Crystal	Space group	Method	Result	experimental value
orthorhombic P1 Sb1 Sr3	Pnma, orthorhombic	DFT-HSE06	high-frequency dielectric constant 7.00; index of refraction (n) 2.65; Δn 0.060; below-gap reflectance 0.204; clamped-ion polarisability 28.7 Å³ per formula unit	-
orthorhombic radium cobalt oxide Ra2CoO3	Immm, orthorhombic	HSE06, on the structure from r²SCAN+rVV10	high-frequency dielectric constant 4.33	-
C7H5KO5S	P-1	DFT-HSE06	high-frequency dielectric constant 2.65; index of refraction (n) 1.63; Δn 0.305; below-gap reflectance 0.057; clamped-ion polarisability 17.5 Å³ per formula unit	-
orthorhombic barium manganese selenide Ba2MnSe3	Pnma, orthorhombic	r²SCAN+rVV10 and HSE06	high-frequency dielectric constant 5.31; lattice contribution to the static dielectric constant 5.74; index of refraction (n) 2.31; Δn 0.030; below-gap reflectance 0.156; clamped-ion polarisability 25.4 Å³ per formula unit	-
rhombohedral rubidium calcium bromide Rb4CaBr6	R-3c, rhombohedral	r²SCAN and r²SCAN+rVV10	high-frequency dielectric constant 2.65; lattice contribution to the static dielectric constant 2.74; index of refraction (n) 1.63; Δn 0.002; below-gap reflectance 0.057; clamped-ion polarisability 34.0 Å³ per formula unit	-
CdI2-type cobalt(II) bromide	-	PBE+U	high-frequency dielectric constant 3.80	-
V2WO8	Cm	DFT-HSE06	high-frequency dielectric constant 4.86; index of refraction (n) 2.21; Δn 0.434; below-gap reflectance 0.141; clamped-ion polarisability 19.2 Å³ per formula unit	-
orthorhombic YAlO3 (yttrium orthoaluminate)	Cmcm, orthorhombic	DFT-HSE06	high-frequency dielectric constant 3.17; index of refraction (n) 1.78; Δn 0.002; below-gap reflectance 0.079; clamped-ion polarisability 6.42 Å³ per formula unit	YAlO3 (Pnma): refractive index = 1.95 (298 K, Ce-activated), size of the birefringence = 0.017 (single crystal, at 589 nm); YAlO3 (orthorhombic distorted perovskite (Pbnm), Pnma): electronic permittivity = 3.7 (single crystal, along c, 300 K, spectroscopic ellipsometry)